First-principles data

r²SCAN predicts that Nb2Co7 [Fmmm] has a vibrational contribution to the entropy at 50 K of 17.1 J/(mol K), a vibrational contribution to the entropy at 100 K of 77.4 J/(mol K), a vibrational contribution to the entropy at 200 K of 190.8 J/(mol K), a vibrational contribution to the entropy at 298 K of 270.9 J/(mol K), a vibrational contribution to the entropy at 600 K of 421.2 J/(mol K) and a vibrational contribution to the entropy at 1000 K of 534.6 J/(mol K).
r²SCAN predicts that CaB4O6F2 [P-1] has a Cv(50 K) of 31 J/(mol K), a Cv(100 K) of 72 J/(mol K), a Cv(200 K) of 133 J/(mol K), a Cv(298 K) of 179 J/(mol K), a Cv(600 K) of 260 J/(mol K) and a Cv(1000 K) of 296 J/(mol K).
r2SCAN+rVV10 predicts that amorphous (Al2O3)0.754(HfO2)0.246 (remark: a learned potential made the glass) has a S_vib(300 K) of 1.68 k_B per atom and a zero point energy EZP of 87.7 meV per atom.
r²SCAN predicts that orthorhombic SrSnO3 [Pnma] has a Cv(50 K) of 17.5 J/(mol K), a Cv(100 K) of 48.0 J/(mol K), a Cv(200 K) of 84.0 J/(mol K), a Cv(298 K) of 101.0 J/(mol K), a Cv(600 K) of 117.5 J/(mol K) and a Cv(1000 K) of 122.0 J/(mol K).
r²SCAN predicts that In2Ti3S8 [C2/m] has an energy above hull (E_hull) of 64 meV per atom, a cohesive energy (E_coh) of 4.48 eV per atom, an electronic DOS g(EF) of 0.08 per eV per atom, an unrenormalized Sommerfeld coefficient γ0 of 2.5 mJ/(mol K²) and a crystal density of 3.77 g/cm^3.
r²SCAN predicts that ordered Sn0.5Ge0.5S [Pmm2] has an energy above hull (E_hull) of 141 meV per atom, a cohesive energy (E_coh) of 3.52 eV per atom, an electronic DOS g(EF) of 0.02 per eV per atom, an unrenormalized Sommerfeld coefficient γ0 of 0.10 mJ/(mol K²), a crystal density of 4.56 g/cm^3 and a formation energy per atom including spin-orbit coupling of -0.253 eV per atom.
r²SCAN predicts that BaSrPt2Ga4 [Amm2] has an energy above hull (E_hull) of 32 meV per atom, a cohesive energy (E_coh) of 4.11 eV per atom, an electronic DOS g(EF) of 0.46 per eV per atom, an unrenormalized Sommerfeld coefficient γ0 of 8.72 mJ/(mol K²), a crystal density of 8.13 g/cm^3 and a formation energy per atom including spin-orbit coupling of -0.779 eV per atom.
r²SCAN predicts that La2Au4Ga3Bi [P-4m2] has an energy above hull (E_hull) of 67 meV per atom, a cohesive energy (E_coh) of 3.91 eV per atom, an electronic DOS g(EF) of 0.47 per eV per atom, an unrenormalized Sommerfeld coefficient γ0 of 11.1 mJ/(mol K²), a crystal density of 10.97 g/cm^3 and a formation energy per atom including spin-orbit coupling of -0.678 eV per atom.
r2SCAN+rVV10 gives BaCa3Pd [I4mm] an energy above hull (E_hull) of 44 meV per atom, a cohesive energy (E_coh) of 2.94 eV per atom, an electronic DOS g(EF) of 0.74 per eV per atom, an unrenormalized Sommerfeld coefficient γ0 of 8.70 mJ/(mol K²) and a crystal density of 3.09 g/cm^3.
PBEsol+DMFT at 600 K with a fixed double counting gives KNi2S2 [I4/mmm] a magnetic-ion PDOS normalized to the total DOS at the poorer DMFT gap edge (0 when the gap is absent or determined by a wide band) of 0.00 % and an electronic heat capacity coefficient by DMFT of 25.25 mJ/(mol K²). Experiment gives KNi2S2 (I4/mmm) a Sommerfeld coefficient of 68 mJ/(mol K²) (from 1.8 to 20 K, from the heat capacity, on a polycrystal).
r²SCAN predicts that BaCu2Si [R3m] has an energy above hull (E_hull) of 39 meV per atom, a cohesive energy (E_coh) of 3.88 eV per atom, an electronic DOS g(EF) of 0.46 per eV per atom, an unrenormalized Sommerfeld coefficient γ0 of 4.32 mJ/(mol K²) and a crystal density of 5.62 g/cm^3.
PBEsol+DMFT gives the Nb2NiAs(010) surface [P2_1/m] (film 5.4 angstroms in thickness) a Sommerfeld coefficient of 9.144 mJ/(mol K²).
r²SCAN predicts that SrPd3S4 [Pm-3n] has an energy above hull (E_hull) of 44 meV per atom, a cohesive energy (E_coh) of 4.16 eV per atom, an electronic DOS g(EF) of 0.06 per eV per atom, an unrenormalized Sommerfeld coefficient γ0 of 1.04 mJ/(mol K²) and a crystal density of 5.79 g/cm^3.
PBEsol+DMFT predicts that Y2Cr2In [Cmmm] has a Sommerfeld coefficient of 17.490 mJ/(mol K²).
PBEsol+DMFT predicts that FeNi7B4 [Cmm2] (+4.5% shear strain between [001] and [010]) has a Sommerfeld coefficient of 36.61 mJ/(mol K²).
r²SCAN predicts that CaScAs [P4/nmm] has an energy above hull (E_hull) of 58 meV per atom, a cohesive energy (E_coh) of 4.08 eV per atom, an electronic DOS g(EF) of 0.31 per eV per atom, an unrenormalized Sommerfeld coefficient γ0 of 2.19 mJ/(mol K²) and a crystal density of 3.77 g/cm^3.